Calculated properties

- Ruddlesden–Popper Ba3Zr2O7: r²SCAN+rVV10 average volume per atom 16 Å3/atom
- strontium iridium phosphide (SrIr2P2) (space group #139), +1.5% uniaxial strain along [110]: HSE average volume per atom 19 Å3/atom
- SrGeS2 (space group P4/mmm): M06-SX average volume per atom 24 Å3/atom
- cubic BaFeO3 (space group Pm-3m), at 6 GPa: OFR2 average volume per atom 11 Å3/atom [experiment: BaFeO3 (R3m) at ambient pressure: volume = 13.08 Å³/atom (293 K, diffraction)]
- RbKMg2BiSb (space group #44): WC average volume per atom 34 Å3/atom
- Sc8Si2N2Se3S (space group #12): GGA-PBEsol average volume per atom 17 Å3/atom
- Mo-Al compound MoAl5 (space group #150): r²SCAN+rVV10 average volume per atom 15 Å3/atom [experiment: volume = 15.45 Å³/atom (diffraction)]
- wurtzite aluminum nitride (space group #186): r²SCAN average volume per atom 10 Å3/atom [experiment: volume = 10.43 Å³/atom (diffraction)]